Within an independent-particle absorption spectrum (r2SCAN, shifted to G0W0's gap), NaLiBe2F6 (C2/c) (gap: G0W0, wavelength: 157, thickness: 500) is found to have a theoretical energy of the absorption threshold above the fundamental gap of 0.04 eV, a n(157 nm) of 1.35 and a birefringence (λ = 157 nm) of 0.003.
the beryllium-decorated Σ5(310) boundary of rhodium was studied in VASP (PBEsol), where its boundary energy σGB equals 0.712 J/m2, its segregation energy E_seg equals -1.31 eV per solute, its segregation energy E_seg of the most weakly bound solute atom equals -1.31 eV and its grain boundary expansion equals 0.525 Å.
stannite Cu2HgGeS4 (#121) (biaxial ε∥ = +1.5%, (001) plane) was studied in r²SCAN, where its frequency of the lowest Γ-point optical mode (negative values denote imaginary frequencies) equals 43.82 cm⁻¹.
When CaZn2As2 (P-3m1) is measured, a = 4.162, c = 7.01 Å (diffraction) and the density is 5.06 g/cm³ (CaAl2Si2 type, X-ray density, X-ray diffraction). Within PBEsol, trigonal CaZn2As2 (#164) is found to have an a of 4.125 Å, a lattice parameter c of 6.914 Å, a density of 5.227 g/cc, an average nearest-neighbor distance of 2.598 Å, a smallest first-neighbour distance of calcium of 2.972 Å and a longest Ca bond length in the first coordination shell of 2.972 Å.
Within r²SCAN, monoclinic mercury tungstate (HgWO4) (#15) is found to have an electron density-of-states effective mass of 1.70 m₀, a minimum directional electron effective mass of 0.38 m₀, a heaviest principal electron mass of 2.47 m₀, a splitting between the lowest and next conduction bands at the conduction band minimum of 0.55 eV, a hole density-of-states effective mass of 2.47 m₀ and a minimum eigenvalue of the hole effective-mass tensor of 0.71 m₀.
When unstrained SrSe (Fm-3m) is measured, the zone-centre TO phonon is 141 cm⁻¹. rock-salt SrSe (Fm-3m) (+1.5% biaxial strain in the (001) plane) was studied in PBEsol (remark: without LO-TO splitting), where its highest-frequency Γ mode without LO–TO splitting equals 143 cm⁻¹.
Within isotropic Eliashberg theory in r2SCAN, cubic BaLa7Bi8 (#225) is found to have a Tc (iso. Eliashberg, r2SCAN) of 0.0 K.
tetragonal TiIrAl2 (#119) was studied in SevenNet-0 (machine-learned potential) (remark: without LO-TO splitting), where its highest-frequency Γ mode without LO–TO splitting equals 293 cm⁻¹.
Within PBEsol, ScInN2 (P3m1) (-2% biaxial strain in the (0001) plane) is found to have a S-wave velocity of the polycrystalline material of 2.942 km s⁻¹ and an elastic Debye temperature θD of 404.4 K.
orthorhombic Cs3Lu7Se12 (#58) was studied in r2SCAN+rVV10, where its magnetic moment equals 0.0 μB per atom.
tetragonal ReAlSi (#129) was studied in LDA, where its density equals 10.11 g/cc.
CuAu-ordered GaInSb2 was studied in PBEsol (remark: without LO-TO splitting), where its highest-frequency Γ mode without LO–TO splitting equals 200 cm⁻¹.